r2SCAN with HSE06's shift run on amorphous silicon germanium oxide (Si₀.₈₉Ge₀.₁₁O₂) (remark: a learned potential made the glass) finished: calculated band gap energy by the Tauc method = 5.878 eV, n (λ = 633 nm) = 1.490
r2SCAN+rVV10 run on amorphous Ge38Se34S28 (remark: a learned potential made the glass; this method failed its lab check; its conductivities tend to be low) finished: harmonic Allen-Feldman heat conductivity at 300 K = 0.182 W m⁻¹ K⁻¹, thermal diffusivity κ/(ρc) at 300 K = 0.133 mm²/s
r2SCAN+U run on FeCuF₅ in #2 finished: electron effective mass = 8.60 m_0
r2SCAN meta-GGA run on WAg in Cmme, (100) surface, 7.9 Å film finished: surface energy = 1.88 J/m²
r2SCAN meta-GGA run on Rh₂Mg₃Si in #227 finished: partial DOS of Rh 4d states at E_F per eV and Rh atom = 0.61, partial DOS of Si 3p states at E_F per eV and Si atom = 0.51
r2SCAN shifted to the HSE06 gap run on ZrCeCa₂As₄ in #10 finished: calculated absorption onset energy minus bandgap = 0.26 eV, threshold energy for direct absorption of 10 per micrometer = 1.03 eV, optical absorption coefficient for vertical transitions at a wavelength of 589 nm = 49 per μm, η_max of an ideal 0.5 μm thick solar cell (direct transitions only) = 4.7 %
r2SCAN meta-GGA run on Al₅Au₅La₂ in #47 finished: unscreened Drude plasma frequency ħω_p = 4.84 eV, minimum unscreened plasma energy over polarizations = 4.66 eV, first (lowest) plasmon energy = 12.64 eV, plasmonic figure of merit −ε′/ε″ at 633 nm = 0.19, solar absorptance α_s (opaque) = 38 %, visible light transmittance of a 10 nm film = 22 %
r2SCAN+U run on NiSiO₄ in #63 finished: net spin moment = 0.21 μ_B/atom
rVV10 run on palladium(II) selenide (PdSe) in #186 finished: volume = 23.1 Å3/atom; vs measured: PdSe (P42/mbc): volume = 19.50 Å³/atom (153 K, diffraction)
r2SCAN meta-GGA run on calcium peroxide (CaO₂) in #139, pressurized to 8 GPa finished: calculated E_g (direct) = 3.556 eV
r2SCAN meta-GGA run on alpha-tantalum hemicarbide in #164, dilute In impurity (remark: it replaces Ta; with a chemical potential of -0.64 eV for the replaced atom) finished: dissolution energy from the elemental solute = 2.68 eV
r2SCAN meta-GGA run on RuGaSr₄O₈ in #65 finished: NN Ru–O separation = 1.93 Å, NN Ga–O separation = 1.96 Å, NN Sr–O separation = 2.45 Å
r2SCAN with HSE06 band edges run on Al3Ag on amorphous Al2O3 (remark: a learned potential made the glass; doubtful) finished: p-type Schottky barrier height = 4.586 eV
HSE06 hybrid DFT run on Bi₂Mn₂Ba in #139, (100) surface plane, thickness t = 4.5 Å (remark: not the ground state; doubtful: it includes the strain energy of another functional's geometry) finished: surface energy = 0.61 J/m²
HSE06 hybrid DFT run on BiPbPtO₆ in #149 finished: formation energy = -0.65 eV per atom
DFT (PBEsol) run on AuKCs₃I₂Cl in #6 finished: volume = 46.2 Å3/atom
r2SCAN meta-GGA run on Sr3InSn3 in C2/m finished: bulk modulus B = 37 GPa
HSE06 hybrid DFT run on Cu₂O₅As in #7 finished: magnitude of the largest Cu magnetic moment within atomic spheres = 1.02 μB, magnitude of the largest O magnetic moment within atomic spheres = 0.25 μB
r2SCAN+U run on SrMo₀.₅Ru₀.₅O₃ in #221, chemically disordered alloy finished: mean absolute spin magnetic moment within Ru atomic spheres = 0.77 μB, mean absolute spin magnetic moment within Mo atomic spheres = 0.79 μB
r2SCAN+U run on manganese(IV) carbonate (Mn(CO₃)₂) in #14, absolute temperature 600 K finished: frequency at 50% cumulative lattice thermal conductivity for 100 nm grains = 97 cm^-1, frequency at 90% cumulative lattice thermal conductivity for 100 nm grains = 275 cm^-1
r2SCAN meta-GGA run on Ga₂NbTi₂ in #127 finished: Nb NQCC (absolute value) = 35.6 MHz, highest-frequency Nb NQR line = 5.94 MHz, electric field gradient (EFG) V_zz at gallium nuclei = 4.96 ×10²¹ V/m², Ga quadrupolar asymmetry parameter η_Q = 0.95, Ga NQCC (absolute value) = 20.5 MHz, highest-frequency Ga NQR line = 11.7 MHz
DFT (PBEsol) run on CdSiN₂ in #122, (110) surface plane, thickness t = 16.9 Å finished: surface electron affinity = 4.17 eV
DFT (PBEsol) run on Ge₂N₂O in #44, biaxially strained by +1.6% in the (001) plane finished: E_strained − E_unstrained = 4.522 meV atom⁻¹, average in-plane normal stress (+ tensile, − compressive) = 3.279 GPa
r2SCAN+U run on orthorhombic perovskite samarium orthoferrite, absolute temperature 300 K finished: size of cubic forces relative to harmonic forces in per cent for classical thermal motion = 14, percentage contribution of four-phonon processes to the scattering of heat-carrying phonons = 5, coherence contribution to lattice thermal conductivity in percent = 7
r2SCAN meta-GGA run on SnAg₃Mg₃ in #176 finished: number of electrons in occupied 4d states per Ag atom = 9.9, centre of gravity of the occupied Ag 4d states with respect to the Fermi energy = -5.21 eV, number of electrons in occupied 5s states per Sn atom = 1.8, centre of gravity of the occupied Sn 5s states with respect to the Fermi energy = -7.77 eV, number of electrons in occupied 5p states per Sn atom = 4.0, centre of gravity of the occupied Sn 5p states with respect to the Fermi energy = -3.15 eV
r2SCAN meta-GGA run on Al₃Mg₉Ca in #12 finished: plasma frequency = 4.84 eV, rms electron group velocity at E_F = 7.11 ×10⁵ m/s, ρ·λ = 16.1 ×10⁻¹⁶ Ω m², lowest plasma frequency ω_p = 4.46 eV, maximum plasma frequency = 5.44 eV, ρ_0λ along the best axis = 13.7 ×10⁻¹⁶ Ω m²
DFT (PBEsol) run on Sc6In2CN in Fm-3m finished: calculated E_gap = 0.00 eV
HSE06 hybrid DFT run on ZnAgAsO₄ in #82, biaxially strained by +1.5% in the (001) plane finished: calculated E_g (direct) = 3.487 eV
r2SCAN+rVV10 run on C₉H₁₀CeNO₁₂ in #2 finished: distance to the convex hull = 106 meV atom⁻¹, cohesive energy per atom = 5.19 eV per atom, volumetric mass density = 2.50 g/cm3
r2SCAN meta-GGA run on ScLiRb₂F₆ in #225, with the lattice vectors of Rb₂LiGaF₆ finished: static dielectric constant ε_0 = 7.2
r2SCAN meta-GGA run on Pt₂Rh₄Y₂B in #139 finished: C11 = 314 GPa, C12 = 118 GPa, C13 = 145 GPa, C33 = 285 GPa, C44 = 77.8 GPa, C66 = 67.7 GPa
r2SCAN meta-GGA run on AgPt₄Fe in #123 finished: reflectance at a wavelength of 450 nm = 65 %, reflectance at a wavelength of 550 nm = 69 %, reflectance at a wavelength of 633 nm = 70 %, reflectance at a wavelength of 650 nm = 70 %